## Al₅C₃N (No. 194)
r2SCAN shifted to the HSE06 gap results
long-wavelength index of refraction: 2.49
high-frequency dielectric constant: 6.18
real refractive index (589 nm): 2.59
Δn (long-wavelength limit): 0.145
Δn(589 nm): 0.170
photon energy hν at the 1 per micron onset of direct absorption: 3.82 eV

## K3Ca(AsO4)2 (C2/m)
r2SCAN shifted to the HSE06 gap results
long-wavelength index of refraction: 1.71
high-frequency dielectric constant: 2.94
real refractive index (589 nm): 1.80
Δn (long-wavelength limit): 0.265
Δn(589 nm): 0.438
photon energy hν at the 1 per micron onset of direct absorption: 2.89 eV

## C₃₀H₂₈B₂N₂O₄ (No. 2)
r2SCAN+rVV10 shifted to the HSE06 gap results
long-wavelength index of refraction: 1.83
high-frequency dielectric constant: 3.35
real refractive index (589 nm): 1.90
Δn (long-wavelength limit): 0.313
Δn(589 nm): 0.372
Abbe no.: 15

## NaCrF₆ (No. 62)
r2SCAN+U shifted to the HSE06 gap results
long-wavelength index of refraction: 1.68
high-frequency dielectric constant: 2.81
real refractive index (589 nm): 1.73
Δn (long-wavelength limit): 0.094
Δn(589 nm): 0.110
Abbe no.: 16

## K₂ReF₇ (No. 15)
r2SCAN shifted to the HSE06 gap results
long-wavelength index of refraction: 1.52
high-frequency dielectric constant: 2.32
real refractive index (589 nm): 1.54
Δn (long-wavelength limit): 0.035
Δn(589 nm): 0.037
Abbe no.: 59

## BaCrF₅ (No. 19)
r2SCAN+U shifted to the HSE06 gap results
long-wavelength index of refraction: 1.56
high-frequency dielectric constant: 2.44
real refractive index (589 nm): 1.57
Δn (long-wavelength limit): 0.019
Δn(589 nm): 0.019
Abbe no.: 77

## CsCdAsO₄ (No. 11)
r2SCAN shifted to the HSE06 gap results
long-wavelength index of refraction: 1.72
high-frequency dielectric constant: 2.97
real refractive index (589 nm): 1.75
Δn (long-wavelength limit): 0.045
Δn(589 nm): 0.046
Abbe no.: 42

## K₂MoO₂(PO₄) (No. 42)
r2SCAN+U shifted to the HSE06 gap results
long-wavelength index of refraction: 1.82
high-frequency dielectric constant: 3.31
real refractive index (589 nm): 1.87
Δn (long-wavelength limit): 0.237
Δn(589 nm): 0.282
Abbe no.: 20

## Sr₅NpN₅ (No. 5)
r2SCAN shifted to the HSE06 gap results
long-wavelength index of refraction: 2.67
high-frequency dielectric constant: 7.11
real refractive index (589 nm): 2.88
Δn (long-wavelength limit): 0.097
Δn(589 nm): 0.903
photon energy hν at the 1 per micron onset of direct absorption: 1.56 eV

## SrPtOsO₆ (No. 149)
r2SCAN shifted to the HSE06 gap results
long-wavelength index of refraction: 2.70
high-frequency dielectric constant: 7.32
real refractive index (589 nm): 2.50
Δn (long-wavelength limit): 0.600
Δn(589 nm): 0.658
photon energy hν at the 1 per micron onset of direct absorption: 1.43 eV

## SrO (No. 194)
r2SCAN shifted to the HSE06 gap results
long-wavelength index of refraction: 1.87
high-frequency dielectric constant: 3.49
real refractive index (589 nm): 1.90
Δn (long-wavelength limit): 0.002
Δn(589 nm): 0.007
Abbe no.: 33
expt.: SrO (Fm-3m): refractive index = 1.87 (average index), electronic permittivity = 3.31 (square of refractive index)

## KLiReBr₆ (No. 163)
r2SCAN+rVV10 shifted to the HSE06 gap results
long-wavelength index of refraction: 1.93
high-frequency dielectric constant: 3.72
real refractive index (589 nm): 2.01
Δn (long-wavelength limit): 0.025
Δn(589 nm): 0.040
Abbe no.: 13

## NdSBr (No. 14)
r2SCAN+rVV10 shifted to the HSE06 gap results
long-wavelength index of refraction: 2.24
high-frequency dielectric constant: 5.02
real refractive index (589 nm): 2.34
Δn (long-wavelength limit): 0.126
Δn(589 nm): 0.156
Abbe no.: 17

## Pb₂ZrTiO₆ (No. 8)
r2SCAN shifted to the HSE06 gap results
long-wavelength index of refraction: 2.35
high-frequency dielectric constant: 5.52
real refractive index (589 nm): 2.44
Δn (long-wavelength limit): 0.098
Δn(589 nm): 0.116
Abbe no.: 21
expt.: PbZr0.5Ti0.5O3 (alloy, P4mm): refractive index = 2.54 (film, ellipsometry at 633 nm); PbZr0.5Ti0.5O3 (perovskite, P4mm): electronic permittivity = 5.64 (film, spectroscopic ellipsometry)

## CuAu₂PS₄ (No. 1)
r2SCAN shifted to the HSE06 gap results
long-wavelength index of refraction: 2.81
high-frequency dielectric constant: 7.90
real refractive index (589 nm): 3.13
Δn (long-wavelength limit): 0.201
Δn(589 nm): 0.195
photon energy hν at the 1 per micron onset of direct absorption: 2.38 eV

## C₄H₃CuI₂N₂ (No. 14)
r2SCAN+rVV10 shifted to the HSE06 gap results
long-wavelength index of refraction: 2.16
high-frequency dielectric constant: 4.68
real refractive index (589 nm): 2.82
Δn (long-wavelength limit): 0.521
Δn(589 nm): 1.507
photon energy hν at the 1 per micron onset of direct absorption: 2.07 eV